Calculated properties

compound & space group & case & experiment & method & result \\
\hline
trigonal Rh$_{3}$Sn$_{2}$ & P$\bar{3}$m1 & - & - & r2SCAN, harmonic & first phonon band gap edge ratio from r2SCAN (upper/lower, 1 when there is no gap) 1; vibrational zero-point energy at the r²SCAN level 28.5 meV atom⁻¹; harmonic vibrational entropy at 298 K from r2SCAN 176.0 J/(mol K) \\
monoclinic NbO$_{4}$Tl & P2/c & - & - & r2SCAN, harmonic & first phonon band gap edge ratio from r2SCAN (upper/lower, 1 when there is no gap) 1; vibrational zero-point energy at the r²SCAN level 62.0 meV atom⁻¹; harmonic vibrational entropy at 298 K from r2SCAN 131.4 J/(mol K) \\
tetragonal Al$_{2}$AuCuTe$_{4}$ & I$\bar{4}$2m & element: Cu & - & r2SCAN+rVV10, harmonic & first phonon band gap edge ratio from r2SCAN (upper/lower, 1 when there is no gap) 1.09; vibrational zero-point energy at the r²SCAN level 27.8 meV atom⁻¹; harmonic vibrational entropy at 298 K from r2SCAN 321.6 J/(mol K); Cu phonon band center from r2SCAN 130 cm^-1; Cu-sublattice mean force constant at the r2SCAN level 74 N/m; one-dimensional root-mean-square displacement of copper at 0 K from r2SCAN 0.0524 Å \\
Ca3Sn2N2 & I4/mmm & - & - & r2SCAN, harmonic & first phonon band gap edge ratio from r2SCAN (upper/lower, 1 when there is no gap) 1.4; vibrational zero-point energy at the r²SCAN level 41.9 meV atom⁻¹; harmonic vibrational entropy at 298 K from r2SCAN 210.7 J/(mol K) \\
cubic GaNiV & F$\bar{4}$3m & element: Ni & - & r2SCAN, harmonic & first phonon band gap edge ratio from r2SCAN (upper/lower, 1 when there is no gap) 1.05; vibrational zero-point energy at the r²SCAN level 41.3 meV atom⁻¹; harmonic vibrational entropy at 298 K from r2SCAN 77.7 J/(mol K); Ni phonon band center from r2SCAN 235 cm^-1; Ni-sublattice mean force constant at the r2SCAN level 207 N/m; one-dimensional root-mean-square displacement of nickel at 0 K from r2SCAN 0.0375 Å \\
orthorhombic C$_{2}$SnTa$_{4}$ & Cmcm & element: Ta & - & r2SCAN, harmonic & first phonon band gap edge ratio from r2SCAN (upper/lower, 1 when there is no gap) 2.2; vibrational zero-point energy at the r²SCAN level 49.2 meV atom⁻¹; harmonic vibrational entropy at 298 K from r2SCAN 200.2 J/(mol K); Ta phonon band center from r2SCAN 134 cm^-1; Ta-sublattice mean force constant at the r2SCAN level 240 N/m; one-dimensional root-mean-square displacement of tantalum at 0 K from r2SCAN 0.0289 Å \\
Sc7B8O3 & P-3m1 & - & - & r2SCAN, harmonic & first phonon band gap edge ratio from r2SCAN (upper/lower, 1 when there is no gap) 1.02; vibrational zero-point energy at the r²SCAN level 82.6 meV atom⁻¹; harmonic vibrational entropy at 298 K from r2SCAN 230 J/(mol K) \\
Ag5Au2 & C2/c & - & - & r2SCAN, harmonic & first phonon band gap edge ratio from r2SCAN (upper/lower, 1 when there is no gap) 1; vibrational zero-point energy at the r²SCAN level 18.6 meV atom⁻¹; harmonic vibrational entropy at 298 K from r2SCAN 315.7 J/(mol K) \\
Ni4CuBe8 & R-3m & - & - & r2SCAN, harmonic & first phonon band gap edge ratio from r2SCAN (upper/lower, 1 when there is no gap) 1.15; vibrational zero-point energy at the r²SCAN level 67.9 meV atom⁻¹; harmonic vibrational entropy at 298 K from r2SCAN 226 J/(mol K); volumetric lattice heat capacity C$_{V}$/V at 298 K from r2SCAN harmonic phonons 3.62 MJ/(m³·K) \\
rhombohedral SbSc$_{2}$Te & R$\bar{3}$m & element: Te & - & r2SCAN+rVV10, harmonic & first phonon band gap edge ratio from r2SCAN (upper/lower, 1 when there is no gap) 1.1; vibrational zero-point energy at the r²SCAN level 26.8 meV atom⁻¹; harmonic vibrational entropy at 298 K from r2SCAN 148.0 J/(mol K); Te phonon band center from r2SCAN 108 cm^-1; Te-sublattice mean force constant at the r2SCAN level 100 N/m; one-dimensional root-mean-square displacement of tellurium at 0 K from r2SCAN 0.0376 Å \\
trigonal HLi$_{2}$O$_{2}$Sc & P$\bar{3}$m1 & element: H & - & r2SCAN, harmonic & first phonon band gap edge ratio from r2SCAN (upper/lower, 1 when there is no gap) 1; vibrational zero-point energy at the r²SCAN level 77.5 meV atom⁻¹; harmonic vibrational entropy at 298 K from r2SCAN 91.8 J/(mol K); r2SCAN H phonon band center 791 cm^-1; H-sublattice mean force constant at the r2SCAN level 38 N/m; one-dimensional root-mean-square displacement of hydrogen at 0 K from r2SCAN 0.1497 Å \\
tetragonal Ge$_{2}$Sc$_{2}$Tc & P4/mbm & element: Tc, at: Z & - & r2SCAN, harmonic & first phonon band gap edge ratio from r2SCAN (upper/lower, 1 when there is no gap) 1; vibrational zero-point energy at the r²SCAN level 35.8 meV atom⁻¹; harmonic vibrational entropy at 298 K from r2SCAN 149.5 J/(mol K); lowest phonon at Z (negative if imaginary) by r2SCAN 48 cm⁻¹; Tc phonon band center from r2SCAN 152 cm^-1; Tc-sublattice mean force constant at the r2SCAN level 154 N/m \\
orthorhombic Cu$_{2}$S$_{2}$SiTe$_{2}$Zn & Fmm2 & - & - & r2SCAN, harmonic & first phonon band gap edge ratio from r2SCAN (upper/lower, 1 when there is no gap) 1.17; vibrational zero-point energy at the r²SCAN level 34.0 meV atom⁻¹; harmonic vibrational entropy at 298 K from r2SCAN 272.8 J/(mol K) \\
Ba2GaSn3 & P3m1 & element: Ga & - & r2SCAN, harmonic & first phonon band gap edge ratio from r2SCAN (upper/lower, 1 when there is no gap) 1; vibrational zero-point energy at the r²SCAN level 17.9 meV atom⁻¹; harmonic vibrational entropy at 298 K from r2SCAN 282.6 J/(mol K); Ga phonon band center from r2SCAN 115 cm^-1; Ga-sublattice mean force constant at the r2SCAN level 68 N/m; one-dimensional root-mean-square displacement of gallium at 0 K from r2SCAN 0.0547 Å \\
Ti4Ni2P3 & Amm2 & - & - & r2SCAN, harmonic & first phonon band gap edge ratio from r2SCAN (upper/lower, 1 when there is no gap) 1.04; vibrational zero-point energy at the r²SCAN level 48.5 meV atom⁻¹; harmonic vibrational entropy at 298 K from r2SCAN 204.3 J/(mol K) \\
cubic F$_{6}$GaLiRb$_{2}$ & Fm$\bar{3}$m & element: Li & - & r2SCAN, harmonic & first phonon band gap edge ratio from r2SCAN (upper/lower, 1 when there is no gap) 1.05; vibrational zero-point energy at the r²SCAN level 43.6 meV atom⁻¹; harmonic vibrational entropy at 298 K from r2SCAN 276 J/(mol K); Li phonon band center from r2SCAN 218 cm^-1; Li-sublattice mean force constant at the r2SCAN level 23 N/m; one-dimensional root-mean-square displacement of lithium at 0 K from r2SCAN 0.1176 Å \\
cubic BiLiPt & F$\bar{4}$3m & - & - & r2SCAN, harmonic & first phonon band gap edge ratio from r2SCAN (upper/lower, 1 when there is no gap) 2.19; vibrational zero-point energy at the r²SCAN level 28.4 meV atom⁻¹; harmonic vibrational entropy at 298 K from r2SCAN 119.1 J/(mol K) \\
α-cristobalite O$_{2}$Si & - & - & standard entropy 42.7 J/(mol K) (α-cristobalite, 298.15 K) & r2SCAN, harmonic & first phonon band gap edge ratio from r2SCAN (upper/lower, 1 when there is no gap) 1.02; vibrational zero-point energy at the r²SCAN level 105.2 meV atom⁻¹; harmonic vibrational entropy at 298 K from r2SCAN 43.2 J/(mol K) \\
cubic Cs$_{2}$Mo$_{3}$Te$_{4}$ & Pm$\bar{3}$m & - & - & r2SCAN, harmonic & first phonon band gap edge ratio from r2SCAN (upper/lower, 1 when there is no gap) 1.3; vibrational zero-point energy at the r²SCAN level 24.3 meV atom⁻¹; harmonic vibrational entropy at 298 K from r2SCAN 392.4 J/(mol K) \\
orthorhombic AuBTaTi & Cmcm & - & - & r2SCAN, harmonic & first phonon band gap edge ratio from r2SCAN (upper/lower, 1 when there is no gap) 1.22; vibrational zero-point energy at the r²SCAN level 49.4 meV atom⁻¹; harmonic vibrational entropy at 298 K from r2SCAN 106.4 J/(mol K) \\
KI3 & Pnma & element: K & - & r2SCAN, harmonic & first phonon band gap edge ratio from r2SCAN (upper/lower, 1 when there is no gap) 1.07; vibrational zero-point energy at the r²SCAN level 12.3 meV atom⁻¹; harmonic vibrational entropy at 298 K from r2SCAN 229.2 J/(mol K); K phonon band center from r2SCAN 67 cm^-1; K-sublattice mean force constant at the r2SCAN level 11 N/m; one-dimensional root-mean-square displacement of potassium at 0 K from r2SCAN 0.0855 Å \\
orthorhombic Dy$_{2}$O$_{3}$ & Pbcn & - & Dy2O3 (Ia-3): standard entropy 35.8 cal/(mol K) (298 K) & r2SCAN, harmonic & first phonon band gap edge ratio from r2SCAN (upper/lower, 1 when there is no gap) 1; vibrational zero-point energy at the r²SCAN level 54.8 meV atom⁻¹; harmonic vibrational entropy at 298 K from r2SCAN 117.0 J/(mol K) \\
orthorhombic AuRb$_{3}$Sn$_{4}$ & Pmmn & - & - & r2SCAN, harmonic & first phonon band gap edge ratio from r2SCAN (upper/lower, 1 when there is no gap) 1.14; vibrational zero-point energy at the r²SCAN level 14.8 meV atom⁻¹; harmonic vibrational entropy at 298 K from r2SCAN 424.0 J/(mol K) \\
cubic O$_{3}$RaTc & Pm$\bar{3}$m & - & - & harmonic phonons (r2SCAN, with PBEsol+U's Born charges) & first phonon band gap edge ratio from r2SCAN (upper/lower, 1 when there is no gap) 1.14; vibrational zero-point energy at the r²SCAN level 56.1 meV atom⁻¹; harmonic vibrational entropy at 298 K from r2SCAN 112.5 J/(mol K); C$_{v}$ (r2SCAN, harmonic, T = 298 K) 102.0 J/(mol K); octahedral tilt mode frequency (r2SCAN, negative if imaginary) 208 cm^-1 \\
hexagonal CuSb & P6$_{3}$/mmc & - & - & r2SCAN, harmonic & first phonon band gap edge ratio from r2SCAN (upper/lower, 1 when there is no gap) 1; vibrational zero-point energy at the r²SCAN level 21.3 meV atom⁻¹; harmonic vibrational entropy at 298 K from r2SCAN 84.2 J/(mol K) \\
monoclinic Nb$_{2}$O$_{6}$Sr & P2$_{1}$/c & - & standard entropy 173.9 J/(mol K) (298.15 K, low-temperature heat capacity) & r2SCAN, harmonic & first phonon band gap edge ratio from r2SCAN (upper/lower, 1 when there is no gap) 1.06; vibrational zero-point energy at the r²SCAN level 66.7 meV atom⁻¹; harmonic vibrational entropy at 298 K from r2SCAN 175.5 J/(mol K) \\
tetragonal As$_{4}$BeSi$_{2}$Zn & I$\bar{4}$ & - & - & r2SCAN, harmonic & first phonon band gap edge ratio from r2SCAN (upper/lower, 1 when there is no gap) 1.4; vibrational zero-point energy at the r²SCAN level 47.8 meV atom⁻¹; harmonic vibrational entropy at 298 K from r2SCAN 207.2 J/(mol K) \\
ScCo3SiC & P6/mmm & - & - & r2SCAN, harmonic & first phonon band gap edge ratio from r2SCAN (upper/lower, 1 when there is no gap) 1.05; vibrational zero-point energy at the r²SCAN level 56.4 meV atom⁻¹; harmonic vibrational entropy at 298 K from r2SCAN 126.6 J/(mol K) \\
trigonal As$_{2}$Cd$_{2}$Se$_{3}$Sr$_{4}$ & P$\bar{3}$m1 & - & - & r2SCAN+rVV10, harmonic & first phonon band gap edge ratio from r2SCAN (upper/lower, 1 when there is no gap) 1; vibrational zero-point energy at the r²SCAN level 22.3 meV atom⁻¹; harmonic vibrational entropy at 298 K from r2SCAN 447 J/(mol K) \\
tetragonal HfIr$_{4}$Sc$_{3}$ & P4/mmm & - & - & r2SCAN, harmonic & first phonon band gap edge ratio from r2SCAN (upper/lower, 1 when there is no gap) 1; vibrational zero-point energy at the r²SCAN level 29.6 meV atom⁻¹; harmonic vibrational entropy at 298 K from r2SCAN 279.2 J/(mol K) \\
cubic Al$_{2}$BeO$_{4}$ & Fd$\bar{3}$m & - & Al2BeO4 (Pnma): standard entropy 66.26 J/(mol K) (298.15 K, evaluated compilation) & r2SCAN, harmonic & first phonon band gap edge ratio from r2SCAN (upper/lower, 1 when there is no gap) 1; vibrational zero-point energy at the r²SCAN level 97.6 meV atom⁻¹; harmonic vibrational entropy at 298 K from r2SCAN 64.4 J/(mol K) \\
monoclinic La$_{3}$LiSnTe$_{3}$ & P2$_{1}$/m & element: Li & - & r2SCAN, harmonic & first phonon band gap edge ratio from r2SCAN (upper/lower, 1 when there is no gap) 1; vibrational zero-point energy at the r²SCAN level 18.4 meV atom⁻¹; harmonic vibrational entropy at 298 K from r2SCAN 363.2 J/(mol K); Li phonon band center from r2SCAN 128 cm^-1; Li-sublattice mean force constant at the r2SCAN level 7 N/m; one-dimensional root-mean-square displacement of lithium at 0 K from r2SCAN 0.1422 Å \\